Task: estimate the HSE06 hybrid DFT result for ScTi2O5 (Cc).
Answer: computed band gap 1.5 eV

Task: estimate the r2SCAN meta-GGA result for Sc6MgS8 (Fm-3m, cubic).
Answer: EFG Vzz (Mg) 0.00 ×10²¹ V/m² and EFG Vzz (Sc) -0.03 ×10²¹ V/m²

Q: What does DFT (PBEsol) give for Al2InAs3 (Pmn21, orthorhombic) (remark: without LO-TO splitting)?
A: The highest Γ-point phonon frequency is 364 1/cm.

Task: estimate the r2SCAN meta-GGA result for the (2 1 1) face of body-centered cubic Nb (Nb-terminated, with Nb beneath).
Answer: γ_surf 2.5 J/m²
Measurements on Nb (Im-3m) find a mean surface energy of 2.1 J/m² (high temperature, near melting point).

Q: What does r2SCAN meta-GGA give for Be3N2 (P63/mmc)?
A: The E_f is -1.2 eV/atom.
Experimentally, it has a formation enthalpy of -571.1 kJ/mol (hexagonal, 298.15 K).

Task: estimate the HSE06 + spin-orbit coupling result for holes in stannite CdCu2SiTe4 (I-42m, tetragonal).
Answer: Seebeck coefficient at 900 K and a carrier concentration of 1e+18 cm⁻³ 592 μV K⁻¹, Seebeck coefficient at 900 K and a carrier concentration of 1e+19 cm⁻³ 403 μV K⁻¹, Seebeck coefficient at 900 K and a carrier concentration of 1e+20 cm⁻³ 218 μV K⁻¹ and Seebeck coefficient at 900 K and a carrier concentration of 1e+21 cm⁻³ 92 μV K⁻¹

Q: What does vdW-DF3-opt2 give for L12 ScAl3 (Pm-3m)?
A: The E_f is -0.5 eV/atom.
Measurements on it find a formation enthalpy of -174 kJ/mol (L12 ordered cubic, 300 K).

Task: estimate the r2SCAN meta-GGA result for In2STe2 (Imm2, orthorhombic) (remark: without LO-TO splitting).
Answer: highest Γ-point phonon frequency 331 1/cm